| formula | space group | case | functional | remark | V/N [Å^3/atom] | experimental value |
|---|---|---|---|---|---|---|
| (C12H14N2)Br2 | P-1 | - | r²SCAN+rVV10 | - | 10 | volume 11.08 Å³/atom (298 K, diffraction) |
| MgTe | #166 | ε_biax = +1% in the (0001) plane | DFT (LDA) | - | 31 | unstrained MgTe (P63mc): volume 33.00 Å³/atom (diffraction) |
| LiSrSb | #62 | - | r²SCAN+rVV10 | - | 27 | volume 27.29 Å³/atom (diffraction) |
| RuPtAgAl | #216 | - | LAK | doubtful: the run may have ended in a false, metastable or unconverged electronic or spin state | 16 | - |